Calculated properties

## HfNiSn half-Heusler
BEEF-vdW results
volume: 19.3 Å³/atom
measured: volume = 18.77 Å³/atom (diffraction)

## PdAgCuS4 (space group Imma)
PBEsol results
volume: 18.0 Å³/atom

## N1 Nb3 (space group Pnma, #62)
r2SCAN results
volume: 15.1 Å³/atom

## Fe14 Ge1 V1 (space group Pm-3m, #221)
r2SCAN results
volume: 11.9 Å³/atom

## Ca2 S2 Se2 Zr1 (space group I4/mmm, #139)
PBEsol results
volume: 25.1 Å³/atom

## 8H-ZnS, started as P63mc
PBEsol results
volume: 19.2 Å³/atom
measured: volume = 19.71 Å³/atom (8-layer polytype, diffraction)

## Fe2 S6 Te1 (space group P4_2/mnm, #136)
r2SCAN results
volume: 19.6 Å³/atom

## A-type Lu2O3 (space group P-3m1)
MACE-MPA-0 (machine-learned potential) results
volume: 12.7 Å³/atom
measured: Lu2O3 (I213): volume = 13.94 Å³/atom (diffraction)

## Cd3 S1 Se3 Sn1 (space group R3m, #160)
r2SCAN results
volume: 23.3 Å³/atom

## Cu1 In1 Pd2 (space group P4/mmm, #123)
SCAN results
volume: 15.1 Å³/atom

## Nb2 O12 Sc5 (space group C2/m, #12), -1% biaxial strain in the (100) plane
PBEsol results
volume: 11.3 Å³/atom

## orthorhombic SnS (space group Pnma, #62)
vdW-DF3-opt2 results
volume: 24.4 Å³/atom
measured: volume = 24.19 Å³/atom (diffraction)

## inverse Heusler Mn2NiGa (space group F-43m, #216)
r²SCAN-L results
volume: 13.1 Å³/atom

## Ge1 P1 Ru2 Y1 (space group I4mm, #107)
r2SCAN results
volume: 16.6 Å³/atom

## C16H8F4N2S2 (space group P21/c)
r²SCAN+rVV10 results
volume: 11.1 Å³/atom

## In2 Mo1 Ru1 Se6 (space group P1, #1)
r²SCAN+rVV10 results
volume: 24.5 Å³/atom

## K2CuIrH6 (space group P-3m1), +1% biaxial strain in the (0001) plane
r2SCAN results
volume: 14.1 Å³/atom

## Ni2 O4 Pd1 (space group Cmmm, #65)
HSE06 results
remark: not the ground state
volume: 10.7 Å³/atom

## Sr2CaGa (space group P4/mmm)
r2SCAN results
volume: 38.8 Å³/atom

## Ag2 P1 S4 (space group I-42m, #121)
PBEsol results
volume: 22.9 Å³/atom

## Au1 C1 Ti2 (space group Cmcm, #63)
r2SCAN results
volume: 13.7 Å³/atom

## NbCu (space group Cmcm)
r2SCAN results
volume: 14.8 Å³/atom

## S2 Sb2 Se1 (space group R-3m, #166)
r²SCAN+D4 results
volume: 25.4 Å³/atom

## C9H10ClNO5S (space group P-1, #2)
r²SCAN+rVV10 results
volume: 10.1 Å³/atom

## Ag3 O4 Sb1 (space group P-43n, #218)
HSE06 results
volume: 15.9 Å³/atom

## tetragonal Nb5Ge3, +0.5% biaxial strain in the (100) plane
HSE06 results
volume: 16.7 Å³/atom

## Sc2NbVSi2 (space group P-4m2)
HSE03 results
remark: doubtful
volume: 17.6 Å³/atom

## Sb1 Sc2 Y1 (space group Cmcm, #63)
r²SCAN+rVV10 results
volume: 25.9 Å³/atom

## Pd1 Tm1 Zn1 (space group Pnma, #62)
r2SCAN results
volume: 18.6 Å³/atom

## Ge3 Hf2 Ti2 (space group C2/m, #12)
MACE-MPA-0 (machine-learned potential) results
volume: 17.7 Å³/atom

## Ta2.25Nb0.75Sn (space group Pm-3n, #223), randomly mixed alloy
r2SCAN results
volume: 18.6 Å³/atom

## Mg4 Pd3 Pt1 (space group R-3m, #166)
r2SCAN results
volume: 15.6 Å³/atom